First-principles data

NiMoAs (Pnma) by DFT (r2SCAN) → Mo 4d orbital occupancy per atom 5.5, band center ε_4d − E_F of occupied Mo states -2.86 eV, Ni 3d orbital occupancy per atom 8.9, band center ε_3d − E_F of occupied Ni states -2.61 eV, As 4s orbital occupancy per atom 1.5, band center ε_4s − E_F of occupied As states -13.23 eV
CoZnP2O7 (P21/c) by r2SCAN+U → EFG V_zz (Zn) 7.03 ×10²¹ V/m², quadrupole asymmetry parameter for zinc 0.08, absolute value of the nuclear quadrupole coupling constant of zinc 20.7 MHz, frequency of the uppermost Zn NQR line 6.21 MHz, EFG V_zz (Co) 8.72 ×10²¹ V/m², quadrupole asymmetry parameter for cobalt 0.59
Ti6Ge5 (Ibam), Ge 3d core level, reference: germanium, in space group 227 by DFT (r2SCAN) → binding energy with respect to E_F 28.40 eV, binding energy shift ΔE_B -0.96 eV, initial-state shift -0.68 eV, screening contribution to ΔE_B -0.28 eV
I-42d zinc tin phosphide (100)/F-43m gallium phosphide (100) interface, coincidence cell 2 by r2SCAN+rVV10 with HSE06 band edges (remark: not checked against measurements) → barrier height for holes going from ZnSnP2 to GaP 0.12 eV, barrier height for electrons going from GaP to ZnSnP2 -0.38 eV
non-crystalline In0.68Ga0.25Al0.07Ox by r2SCAN+rVV10 (remark: a learned potential made the glass) → gravimetric density 6.265 g/cm³, tensile modulus 105.953 GPa, mean cation coordination number 5.296, average bond length d_avg 2.078 Å, energy of formation from the elements -1.938 eV/atom
Ta4MoC4 (I4/m) by DFT (r2SCAN) → interband ε_2 at 3 eV 15, interband ε_2 at 5 eV 11
Y2Ni2Au (P4/mbm) by DFT (r2SCAN) → compression modulus 98 GPa
ZrU2S5 (Pnma), evaluated at temperature T = 300 K by DFT (r2SCAN) → phononic part of the thermal conductivity for heat flow along the crystallographic a axis 1.7 W/(m·K), LTC along the b-axis 3.0 W/(m·K), lattice part of the thermal conductivity along c 2.2 W/(m·K)
Ga2ZnIrBa (P4/mmm) by DFT (r2SCAN) → compression modulus 84 GPa
ZrSiO4 (zirconium orthosilicate) (I41/amd), fluorine–vacancy complex (F_O–V_O) by hybrid DFT (HSE06) → binding energy of the complex (Fermi energy at the valence band edge, positive means attraction) 0.32 eV, binding energy of the complex (Fermi energy at mid-gap, positive means attraction) 0.32 eV, binding energy of the complex (neutral defects, positive means attraction) 0.69 eV
HgPb6STe6 (R3m) by GFN1-xTB (tight binding) (remark: without LO-TO splitting) → top zone-centre optical mode 267 cm^-1
RhNiLa2O6 (P21/c) by r2SCAN+U → distance to the convex hull 0.0 meV per atom, volumetric mass density 7.24 g/cm³
Ti4GaC2P (P-6m2) by BLYP → E_form -0.9 eV/atom
HgPbCs2O4 (C2) by DFT (r2SCAN) → shortest Pb–O bond length 2.03 Å, shortest Hg–O bond length 2.05 Å, shortest Cs–O bond length 2.99 Å
L21 InAu2Er by DFT (r2SCAN) → G 24.4 GPa, tensile modulus 68.0 GPa, transverse contraction ratio 0.39, volumetric mass density 13.7 g/cm³, inverse volume compressibility 107 GPa, universal elastic anisotropy index 1.9
SnAs2O4 (P21/c) by DFT (r2SCAN) → theoretical minimum direct energy gap 2.89 eV, bandgap calculated with spin–orbit coupling (SOC) 2.88 eV
C15 Os2Ce by DFT (r2SCAN) → wavelength at the reflectance minimum 580 nm, R_min at the reflectivity dip 56 %
PdAgAu2 (P4/mmm), (111) surface, ending in PdAgAu2 over PdAgAu2 by DFT (r2SCAN) → mean of the two principal surface stresses (tension positive) 2.2 N/m
Y2BaS4 (Pnma), neutral barium vacancy (V_Ba), under barium-rich conditions by r2SCAN+rVV10 → net moment change 0.0 μB
PtGe2 (Pnnm) by DFT (r2SCAN) → average volume per atom 18 Å³/atom [measured: volume = 17.39 Å³/atom (diffraction)]
SnGaLi (P63mc) by DFT (r2SCAN) → volumetric mass density 5.17 g/cm³, decomposition energy (negative if stable) 28 meV per atom, cohesive energy per atom 2.83 eV/atom, D(E_F) 0.09 per eV per atom
AlSi6 (C2/c) by DFT (r2SCAN) → total magnetic moment per atom 0.0 Bohr magnetons per atom
ScS (scandium monosulfide) (P63/mmc) by hybrid DFT (HSE06) → min. optical phonon freq. at Γ (imag. as negative) 213.7 cm^-1
half-Heusler LuNiBi (F-43m), holes by HSE06+SOC → 900 K Seebeck coefficient when doped to 1e+18 carriers per cubic centimeter -25 uV/K, 900 K Seebeck coefficient when doped to 1e+19 carriers per cubic centimeter -9 uV/K, 900 K Seebeck coefficient when doped to 1e+20 carriers per cubic centimeter 91 uV/K